Calculated properties

Sr2AuGa3 (P-6m2) | r²SCAN | V/N 26 Å^3/atom
Hg3ZnS2Se2 (P3m1, trigonal), [1-100] axis strained uniaxially by +0.5% | PET-MAD-S 1.6 (machine-learned potential) | V/N 26 Å^3/atom
Ba4ZnGaN4 (Cmmm, orthorhombic) | r²SCAN+rVV10 | V/N 22 Å^3/atom
Y6Zn2AlIn3 (I4mm, tetragonal) | GGA-PBEsol | V/N 24 Å^3/atom
beta-Cu2HgI4 (I-42m) | r²SCAN+rVV10 | V/N 32 Å^3/atom; vs experimental value: volume 32.45 Å³/atom (diffraction)
LaAgInGa2 (I-4m2, tetragonal) | r²SCAN | V/N 22 Å^3/atom
Y6Sc2Al (P42/mnm, tetragonal) | r²SCAN | V/N 29 Å^3/atom
MgTaOs2 (P4/mmm, tetragonal) | GGA-PBEsol | V/N 15 Å^3/atom
K2SnSi3O9 (P63/m, hexagonal) | r²SCAN | V/N 14 Å^3/atom; vs experimental value: volume 13.75 Å³/atom (diffraction)
RbLi2InBr4Cl2 (P-1) | r²SCAN+D3(BJ)-ATM | V/N 30 Å^3/atom
GeTaS4 (I-42m, tetragonal) | r²SCAN+rVV10 | V/N 24 Å^3/atom
C16H10N4O5 (C2/c, monoclinic) | r²SCAN+rVV10 | V/N 9 Å^3/atom
CuNbO3 (C2/m, monoclinic) | GGA-PBEsol | V/N 14 Å^3/atom; vs experimental value: volume 13.54 Å³/atom (diffraction)
ZnSbAs (P3m1, trigonal), -3% biaxial strain parallel to (0001) | optPBE-vdW | V/N 22 Å^3/atom
Ge2SeS (P21/m) | r²SCAN+D4 | V/N 23 Å^3/atom
PbHgSeTe (Cm) | HSE | V/N 33 Å^3/atom
GaP0.969N0.031 (F-43m, cubic), substitutionally disordered alloy | r²SCAN | V/N 20 Å^3/atom
W4ReMo3Sn4 (Amm2) | r²SCAN | V/N 19 Å^3/atom
La2Ir2Te (P63/mmc, hexagonal) | r²SCAN+rVV10 | V/N 27 Å^3/atom
NaTlSnO4 (Pnma, orthorhombic) | r²SCAN | V/N 13 Å^3/atom
ScSn2N3 (P-3m1, trigonal) | HSE03 | V/N 13 Å^3/atom
Sr2GaSnTe5 (Cmc21, orthorhombic) | r²SCAN+rVV10 | V/N 33 Å^3/atom
Fe2.25Cu0.75Sn (P63/mmc, hexagonal), substitutionally disordered alloy | r²SCAN | V/N 14 Å^3/atom
Y2TeSe2 (Immm, orthorhombic) | HSE06+D3 | V/N 30 Å^3/atom